Simulation summary

Calculations on copper silver bismuth oxide (CuAgBiO4) (P-1) with HSE (remark: doubtful: it includes the strain energy of another functional's geometry) yield an enthalpy of formation of -0.48 eV atom⁻¹.
Calculations on the Hf-Co-Ni compound Hf2CoNi (Fm-3m) with r²SCAN yield an enthalpy of formation of -0.37 eV atom⁻¹.
With r²SCAN, we obtain for Zn2(NH2)F3 (C2) an energy gain upon hole self-trapping of 1.46 eV and a hole polaron level above the VBM of 3.39 eV.
With r2SCAN+SOC, we obtain for p-type transport in CaZr4(PO4)6 (R-3) (remark: The holes are so heavy that they may hop rather than move in bands, which the calculation assumes) a thermopower S with 1e+18 carriers/cm³ at room temperature of 660 μV K⁻¹, a thermopower S with 1e+19 carriers/cm³ at room temperature of 462 μV K⁻¹, a thermopower S with 1e+20 carriers/cm³ at room temperature of 265 μV K⁻¹ and a thermopower S with 1e+21 carriers/cm³ at room temperature of 87 μV K⁻¹.
With r²SCAN, we obtain for La3Au2Ga3 (Cmcm) a total DOS at the Fermi energy calculated with SOC of 0.71 per eV per atom.
With r²SCAN, we obtain for the Zr-In-Sn compound Zr4InSn (P4/mcc) a number of 5s electrons per tin atom in filled states of 1.3, an occupied Sn 5s band center relative to the Fermi level of -7.90 eV, a number of 5p electrons per tin atom in filled states of 3.0 and an occupied Sn 5p band center relative to the Fermi level of -2.76 eV.
With HISS, we obtain for the Gd-Pd-Sn compound GdPdSn (P-62m) an atomic volume of 22.0 Å^3/atom. Measurements on GdPdSn (Pnma) find a volume of 22.08 Å³/atom (diffraction).
Calculations on K2OsCOBr5 (Pnma) with r2SCAN+rVV10 yield a me* (DOS) of 18 m_0, an effective DOS Nc (T = 300 K) of 1.9e+21 cm^-3, a ΔE to next CB (same spin) of 0.00 eV, an effective mass (holes) of 3.3 m_0, a hole DOS mass mdh of 6.2 m_0 and an effective density of states in the valence band at room temperature of 3.9e+20 cm^-3.